First-principles data

formula & space group & system & method & remark & result & expt. \\
\hline
Sc4OSe5 & C2/m & element: O & a learned potential, harmonic, at constant volume, on a structure that the potential relaxed and DFT didn't & - & harmonic vibrational heat capacity at T = 298 K using a machine-learning force field (MLFF) 228 J/(mol K) & - \\
Li3CrF6 & R3 & - & harmonic phonons (r2SCAN+U, with PBEsol+U's Born charges) & - & ratio of upper to lower edge of the lowest phonon band gap (r2SCAN+U, 1 if no gap) 1; E$_{ZPE}$ (r²SCAN+U) 60.6 meV per atom; phonon entropy at 298 K calculated with r²SCAN+U 192 J/(mol K); vibrational heat capacity C$_{v}$ at 298 K from r2SCAN+U harmonic phonons 200 J/(mol K) & - \\
Li2InGaTe4 & I-4 & - & PBEsol & - & ε$_{∞}$ (isotropic average) 7.460; coefficient of linear expansion at 300 K averaged over the three principal axes 8.998 10⁻⁶/K; mode-averaged Grüneisen parameter at T = 300 K 0.593; isobaric heat capacity at 300 K 187.68 J/(mol K); entropy at 298.15 K 319.68 J/(mol K); mean long-wavelength refractive index 2.731 & - \\
NaH & No. 225 & - & PBEsol & doubtful & coefficient of linear expansion at 300 K averaged over the three principal axes 34.83 10⁻⁶/K; mode-averaged Grüneisen parameter at T = 300 K 1.224; isobaric heat capacity at 300 K 35.58 J/(mol K); entropy at 298.15 K 37.98 J/(mol K) & linear thermal expansion coefficient 64 10⁻⁶/K (300 to 673 K), heat capacity 36.4 J/(mol K) (298.15 K, evaluated compilation), standard entropy 40 J/(mol K) (cubic, 298 K) \\
zinc-blende CdTe & F-43m & - & LDA & - & coefficient of linear expansion at 300 K averaged over the three principal axes 4.398 10⁻⁶/K; mode-averaged Grüneisen parameter at T = 300 K 0.503; isobaric heat capacity at 300 K 48.68 J/(mol K); entropy at 298.15 K 92.96 J/(mol K) & linear thermal expansion coefficient 5 10⁻⁶/K (300 K), Grüneisen parameter 0.52 (high-temperature value, thermal expansion), heat capacity 50.2 J/(mol K) (zincblende, 298.15 K), standard entropy 100 J/(mol K) (single crystal, 298 K) \\
KB3O5 & C2/c & - & a learned potential, harmonic, at constant volume, on a structure that the potential relaxed and DFT didn't & - & harmonic vibrational heat capacity at T = 298 K using a machine-learning force field (MLFF) 121.5 J/(mol K) & K2B6O10 (phase not stated): heat capacity 261.92 J/(mol K) (single crystal, 298.15 K, from enthalpy measurements) \\
K6NaAuSe3 & P63mc & element: K & r2SCAN+rVV10, harmonic & - & band-edge frequency ratio f$_{upper}$/f$_{lower}$ of the first phononic bandgap calculated with r2SCAN (1 if no gap exists) 1.21; r2SCAN-calculated energy of zero-point motion 19.1 meV per atom; entropy of lattice vibrations at 298 K at the r2SCAN level 507 J/(mol K); mean vibration frequency of potassium atoms with the r²SCAN meta-GGA 104 cm^-1; average K force constant (r2SCAN+vdW) 29 N/m; RMS displacement of K along one axis at 0 K (r2SCAN) 0.0699 Å & - \\
LiMg7 & P-6m2 & - & PET-OMAD-S (machine-learned potential) & - & coefficient of linear expansion at 300 K averaged over the three principal axes 26.78 10⁻⁶/K; mode-averaged Grüneisen parameter at T = 300 K 1.514; isobaric heat capacity at 300 K 192.96 J/(mol K); entropy at 298.15 K 241.84 J/(mol K) & - \\